{"compound": "Ag2CuAsS4", "space_group": "I-4", "method": "an optimally tuned hybrid with spin-orbit coupling", "computed electronic band gap [eV]": 1.4}
{"compound": "Zn3SeS2", "space_group": "Cc", "method": "GW (G₀W₀@r2SCAN)", "computed electronic band gap [eV]": 3.3}
{"compound": "RbCmSe4", "space_group": "P4/nbm", "method": "r2SCAN+rVV10", "computed electronic band gap [eV]": 0.9}
{"compound": "1T-ZrSe2", "space_group": "P-3m1", "system": "on the r2SCAN+rVV10 structure", "method": "HSE06 with spin-orbit coupling", "computed electronic band gap [eV]": 0.8, "expt.": "band gap 1.18 eV"}
{"compound": "BaLaPd2P2", "space_group": "P-3m1", "system": "at 6 GPa", "method": "WC", "computed electronic band gap [eV]": 0.0}
{"compound": "W3Se5S", "space_group": "C2/m", "method": "HSE06", "computed electronic band gap [eV]": 1.4}
{"compound": "Nb3OBr7", "space_group": "P3m1", "method": "HSE06", "computed electronic band gap [eV]": 1.5}
{"compound": "Na2LiAu3C6", "space_group": "R32", "method": "HSE06", "computed electronic band gap [eV]": 2.9}
{"compound": "ordered Cd0.2Hg0.4Zn0.4Te", "space_group": "I-4m2", "method": "r2SCAN", "computed electronic band gap [eV]": 0.6}
{"compound": "MgLa2", "space_group": "P4/mmm", "method": "HSE06", "computed electronic band gap [eV]": 0.0}
{"compound": "Li2ZnGeF6", "space_group": "R3", "method": "r2SCAN", "computed electronic band gap [eV]": 4.3}
{"compound": "Ca2RhIrGe2", "space_group": "Ibam", "method": "r2SCAN", "computed electronic band gap [eV]": 0.0}
{"compound": "ZrVO4", "space_group": "P2/c", "method": "HSE06", "computed electronic band gap [eV]": 2.9}
{"compound": "GdPt2Si2", "space_group": "P4/nmm", "system": "(100) surface, 6.3 Å film", "method": "r2SCAN", "computed electronic band gap [eV]": 0.0}
{"compound": "ordered CdSn0.5Ge0.5P2", "space_group": "C2", "method": "HSEsol", "computed electronic band gap [eV]": 1.4}
{"compound": "Cs5AgI4", "space_group": "I4/mmm", "method": "HSE06", "computed electronic band gap [eV]": 2.1}
{"compound": "CaGe2P2", "space_group": "R-3m", "system": "2D form, 2 layers", "method": "TM", "computed electronic band gap [eV]": 0.0}
{"compound": "AmI4", "space_group": "P-1", "method": "HSE06", "computed electronic band gap [eV]": 1.3}
{"compound": "Mg2Sc2Cu", "space_group": "I4/mmm", "system": "-1% uniaxial strain along [100]", "method": "HSE06", "computed electronic band gap [eV]": 0.0}
{"compound": "Sr5MgS6", "space_group": "C2/m", "system": "-2.4% uniaxial strain along [010]", "method": "HSE06", "computed electronic band gap [eV]": 3.4}
{"compound": "KHCl2", "space_group": "C2/c", "method": "rMGGAC", "computed electronic band gap [eV]": 6.8}
{"compound": "thulium oxysulfide (Tm2O2S)", "space_group": "P-3m1", "method": "HSE06", "remark": "4f levels left out", "computed electronic band gap [eV]": 4.2}
{"compound": "Cs4H4SeS3", "space_group": "Cm", "method": "PBEsol", "computed electronic band gap [eV]": 2.9}
{"compound": "CsLiUF8", "space_group": "I-4", "method": "HSE06", "computed electronic band gap [eV]": 4.5}